[r²SCAN] NbFeCo2 (space group P4/mmm): normalized volume derivative of the magnetic moment, (V/M)(dM/dV) = 0.51, bulk modulus = 187 GPa
[r²SCAN] Cu₂InF₈ (space group C2/m): normalized volume derivative of the magnetic moment, (V/M)(dM/dV) = 0.03, bulk modulus = 75.4 GPa
[r²SCAN] TmFe2Si2 (space group I4/mmm) (remark: 4f moments left out): normalized volume derivative of the magnetic moment, (V/M)(dM/dV) = 0.76, bulk modulus = 131 GPa
[r²SCAN] V₃IrPt₂ (space group Imma): normalized volume derivative of the magnetic moment, (V/M)(dM/dV) = 6.11, bulk modulus = 238 GPa
[r²SCAN+U] ReO3-type FeF₃ (space group Pm-3m): normalized volume derivative of the magnetic moment, (V/M)(dM/dV) = 0.07, bulk modulus = 115 GPa; vs observed: FeF3 (R-3c): bulk modulus 14 GPa (time-of-flight neutron powder diffraction to 8.28 GPa)
[r²SCAN] Hf2CoNiIr2Al2 (space group P-4m2): normalized volume derivative of the magnetic moment, (V/M)(dM/dV) = 1.05, bulk modulus = 199 GPa
[r²SCAN] HfVZn₄ (space group F-43m): normalized volume derivative of the magnetic moment, (V/M)(dM/dV) = 1.17, bulk modulus = 120 GPa
[r²SCAN] FeNi₂Ir (space group P4/mmm): normalized volume derivative of the magnetic moment, (V/M)(dM/dV) = 0.70, bulk modulus = 233 GPa